DFT results

Experimentally, YPtSb (F-43m) has a hole mobility of 164 cm²/(V s) (polycrystal, 92.4% dense, 1.8e+19 carriers per cm³, 300 K, Hall mobility, van der Pauw Hall effect). half-Heusler YPtSb (temperature: 300, bands: hse06, carriers: holes, doping: 19) was studied in AMSET without the carriers' screening of phonons (r²SCAN's bands fitted to HSE06's, with spin-orbit coupling), where its hole mobility at 300 K (AMSET) equals 1617 cm²/(V s), its AMSET-calculated p-type mobility at 300 K along the axis with the second-highest mobility equals 1617 cm²/(V s), its relative contribution of polar optical phonons to hole scattering in the pure crystal at 300 K equals 85 %, its polar optical phonon scattering rate of holes in the pure crystal at 300 K equals 4.4 per ps, its μp from AMSET at 300 K and 10¹⁹ holes/cm³ equals 610 cm²/(V s) and its p-type conductivity at p = 10¹⁹ cm⁻³ and 300 K (AMSET) equals 978 S/cm.